| formula | space group | case | theory | remark | calculated band gap E_g [eV] | experiment |
|---|---|---|---|---|---|---|
| Sr2RhTiO6 | Fm-3m | - | HSE | - | 0.00 | - |
| AgLi3Se2 | Ibam, orthorhombic | - | r²SCAN | - | 2.70 | - |
| AlKBr6 | P1, triclinic | - | r2SCAN+rVV10 | - | 2.46 | - |
| lithium gallium disulfide | I-42d, tetragonal | - | B3LYP | - | 4.51 | LiGaS2 (Pna21): optical gap = 4.02 eV (at 80 K, from a Tauc plot of absorption, on a single crystal) |
| UBN | Cmcm | (100) surface, 5.3 Å film | r2SCAN+SOC | - | 0.00 | - |
| MgLiH3 | R3c, rhombohedral | applied [11-20]–[1-100] shear of +2.25% | M08-SO | - | 7.66 | - |
| NpCrTl2Se4 | P2/m, monoclinic | - | HSE | - | 0.00 | - |
| HfSe | P-6m2, hexagonal | keeping the TiSe lattice | BEEF-vdW | - | 0.00 | - |
| SrPbPBr | R3m, rhombohedral | uniaxial [1-100] strain of +1.5% | DD-r2SCANH | - | 2.21 | - |
| TaSi3C2Ge2 | P-4m2 | - | mTASK | - | 0.00 | - |
| RuLa2C | Immm, orthorhombic | - | HSE | - | 0.00 | - |
| Sn5Fe3Mn2Cu10S20 | I222, orthorhombic | - | HSE | - | 1.49 | - |
| Al4NPSb2 | R3m, rhombohedral | keeping the Ga4NPSb2 lattice | GGA-PBEsol | - | 0.00 | - |
| Ga2CuLiSeS3 | P1, triclinic | - | GGA-PBEsol | - | 1.43 | - |
| Fe2TlLiCl8 | C2/m, monoclinic | - | HSE | - | 3.24 | - |
| ZnInF6 | R-3 | +1.8% shear strain between [0001] and [1-100] | TM | - | 0.00 | - |
| HP3-silicon(IV) sulfide | - | uniaxial [100] strain of +1% | r²SCAN | - | 3.59 | - |
| Ga2MgSe3Te | P1, triclinic | uniaxial [010] strain of +0.75% | DD-RSH-CAM | - | 2.92 | - |
| Sn5SrBa4O15 | P4/mmm, tetragonal | - | DD-r2SCANH with spin-orbit coupling | - | 3.65 | - |
| caesium tin iodide | Pnma, orthorhombic | - | r2SCAN, corrected for spin-orbit coupling | it relaxed far from the starting structure | 0.54 | - |
| Mg0.25Cu0.75WO4 | P2/c | random alloy | HSE | The cell didn't keep the structure that is given, since it was strained by 6%, so its values are those of a distorted form | 3.31 | - |
| ZnCrF6 | R-3 | - | vdW-DF-cx | - | 0.00 | - |
| GaNiRuMg | F-43m, cubic | (110) surface, thickness t = 10.5 Å | HSE | - | 0.00 | - |
| B19 IrMo | Pmma, orthorhombic | uniaxial [001] strain of -2% | HSE | - | 0.00 | unstrained IrMo (Pmma): band gap = 0 eV (a metal, no gap) |
| ScCsS2 | R-3m, rhombohedral | - | HSE | - | 2.63 | - |
| silver vanadium trioxide | P2_1/m, monoclinic | - | HSE | - | 2.90 | - |
| InVCl3 | R-3 | - | HSE | - | 2.69 | - |
| BaSrZrTaO6 | P4/nmm | +2.25% shear strain between [001] and [110] | rev-vdW-DF2 | - | 0.00 | - |
| In2Co2Si3 | P3, trigonal | - | r²SCAN | - | 0.00 | - |
| Nb8Ni2PdSb4 | I-42m | - | GGA-PBEsol | - | 0.00 | - |
| SnS2 | Fd-3m | - | HSE | - | 2.08 | SnS2 (P-3m1): band gap = 2.31 eV |
| MgCr3S3O24Se3 | P1, triclinic | - | r2SCAN+U | - | 0.20 | - |